{"compound": "Sr3Sb2O8", "space_group": "R-3m", "system": "-2% biaxial strain in the (0001) plane", "method": "HSE06", "theoretical minimum direct band gap [eV]": 4.462}
{"compound": "Li2BaAu3", "space_group": "P6/mmm", "method": "r2SCAN+rVV10", "ΔEf [eV per atom]": -0.55}
{"compound": "Y4CNS2", "space_group": "No. 164", "method": "r²SCAN", "principal EFG component Vzz at the C site [×10²¹ V/m²]": 0.56, "ηQ(C)": 0.00, "principal EFG component Vzz at the N site [×10²¹ V/m²]": -0.06, "ηQ(N)": 0.00, "abs(CQ) for N [MHz]": 0.028, "frequency of the uppermost N NQR line [MHz]": 0.021}
{"compound": "Cu2CoY8", "space_group": "No. 12", "method": "r²SCAN", "ΔEf [eV per atom]": -0.08}
{"compound": "Ni8Co", "space_group": "No. 139", "method": "r²SCAN", "number of 3d electrons per cobalt atom in filled states": 7.7, "EF-referenced center of mass of the occupied Co 3d partial DOS [eV]": -3.20, "number of 3d electrons per nickel atom in filled states": 8.8, "EF-referenced center of mass of the occupied Ni 3d partial DOS [eV]": -2.44}
{"compound": "Mn3TeO6", "space_group": "R-3", "method": "r2SCAN+U", "magnetization M [μ_B/atom]": 0.00}
{"compound": "Li2ZnSnSe4", "space_group": "Pc", "system": "Sb on Sn's site", "method": "r2SCAN with HSE06 band edges", "zero-phonon line for hole capture in charge state 0 [eV]": 1.32, "reorganisation energy λ for hole capture by a centre of charge 0 [eV]": 0.41, "mean phonon energy ħω for hole capture at q = 0 [meV]": 25, "S (Huang–Rhys, lower bound) for h⁺ capture at q = 0": 16.9, "classical activation energy for non-radiative capture of a hole by the defect with charge 0 [eV]": 0.49, "emission maximum assuming radiative hole capture by a center of charge 0 [eV]": 0.90}
{"compound": "Al2SrSi2", "space_group": "No. 194", "method": "r²SCAN", "modulus of rigidity [GPa]": 38.9, "Young's modulus [GPa]": 96.9, "Poisson's ratio σ": 0.24, "density [g/cc]": 2.90, "bulk modulus of elasticity [GPa]": 62.7, "universal anisotropy index (5G_V/GR + KV/KR − 6)": 0.23, "lab value": "Al2SrSi2 (alpha, trigonal CaAl2Si2-type, P-3m1): bulk modulus = 64 GPa (powder, 300 K, high-pressure synchrotron XRPD)"}
{"compound": "In4S3Se3", "space_group": "No. 6", "system": "Si substituting for In (site 3 of 8), 1 of 16 replaced", "method": "rVV10", "cell length a [Å]": 9.936, "lattice constant b [Å]": 3.937, "c-axis length [Å]": 13.60, "average bond length at the dopant site (6 nearest neighbors) [Å]": 2.495, "relative variation of the volume per atom [%]": -0.041}
{"compound": "K2NiF4-type ZrSr2O4", "method": "diffusion Monte Carlo on cohesion (with LDA's fixed nodes)", "cohesive energy E_coh from diffusion quantum Monte Carlo [eV per atom]": 6.33}
{"compound": "K5HF4", "space_group": "No. 166", "method": "r²SCAN", "average electron effective mass [m_0]": 0.55}
{"compound": "Sr3Zn3Al8", "space_group": "Immm", "method": "r²SCAN", "unscreened free-carrier plasma energy ħω_p [eV]": 4.00, "minimum unscreened plasma energy over polarizations [eV]": 3.62, "lowest plasmon energy ħω_pl [eV]": 12.60, "−ε′/ε″ (633 nm)": 0.21, "solar absorptance of an opaque sample [%]": 35, "visible transmittance T_vis at a film thickness of 10 nm [%]": 16}
{"compound": "AlZn2", "space_group": "No. 139", "method": "SevenNet-0 (machine-learned potential)", "remark": "doubtful: it relaxed to a cell whose proportions differ from the given one's by over 8%", "lowest optical-branch frequency at the BZ center (negative for an imaginary mode) [1/cm]": 101.0}
{"compound": "Ba2Fe2OSe2F2", "space_group": "I4/mmm", "method": "r²SCAN", "principal EFG component Vzz at the F site [×10²¹ V/m²]": 1.18, "ηQ(F)": 0.00}
{"compound": "Ca3BCNBr2", "space_group": "No. 62", "method": "HSE06", "theoretical band-gap energy [eV]": 3.15}
{"compound": "CsLi2AsBr6", "space_group": "R-3", "method": "PET-OMat-S (machine-learned potential)", "lowest optical-branch frequency at the BZ center (negative for an imaginary mode) [1/cm]": 28.94}
{"compound": "PtY3", "space_group": "No. 62", "system": "(010)-oriented surface, top layer Y, then YPt", "method": "r²SCAN", "workfunction [eV]": 2.89}
{"compound": "YNbSi", "space_group": "I4/mmm", "method": "r²SCAN", "remark": "metallic, and in good metals electrons carry most of the heat", "B/G": 2.58, "compressional wave velocity [km s⁻¹]": 5.36, "shear-wave speed cs [km s⁻¹]": 2.71, "Debye sound velocity vD [km s⁻¹]": 3.04, "Debye characteristic temperature [K]": 329, "κ_min [W m-1 K-1]": 0.80}
{"compound": "W3Ta", "space_group": "No. 71", "system": "(010)-oriented surface, 9.0 Å thick", "method": "HSE06", "remark": "doubtful: it includes the strain energy of another functional's geometry", "surface energy per unit area [J/m²]": 3.55}
{"compound": "magnesium orthotellurate", "space_group": "No. 146", "method": "r2SCAN shifted to the HSE06 gap", "refractive index in the long-wavelength limit": 1.77, "electronic dielectric constant": 3.15, "refractive index at 589 nm": 1.80, "static electronic birefringence": 0.007, "birefringence at 589 nm": 0.007, "Abbe number Vd": 49}
{"compound": "2H-tungsten(IV) sulfide", "space_group": "No. 194", "system": "C–vacancy complex (C_S–V_S)", "method": "HSE06", "net magnetic moment of the defect with charge 0 [Bohr magnetons]": 0, "net magnetic moment of the defect with charge -1 [Bohr magnetons]": 1}
{"compound": "NiVO9P2", "space_group": "No. 62", "method": "r2SCAN+U", "energy above the convex hull [meV atom⁻¹]": 120, "density [g/cc]": 3.17}
{"compound": "Na4SrSi3O9", "space_group": "R32", "method": "r²SCAN", "remark": "has imaginary modes", "phonon ω_min (imaginary modes negative) [1/cm]": -87, "maximum phonon frequency [1/cm]": 1137, "highest zone-center longitudinal optical phonon frequency [1/cm]": 1137}
{"compound": "NiSrGe2", "space_group": "No. 63", "method": "r²SCAN", "C11 [GPa]": 115, "C12 [GPa]": 48.5, "C13 [GPa]": 38.5, "C22 [GPa]": 137, "C23 [GPa]": 70.1, "C33 [GPa]": 141}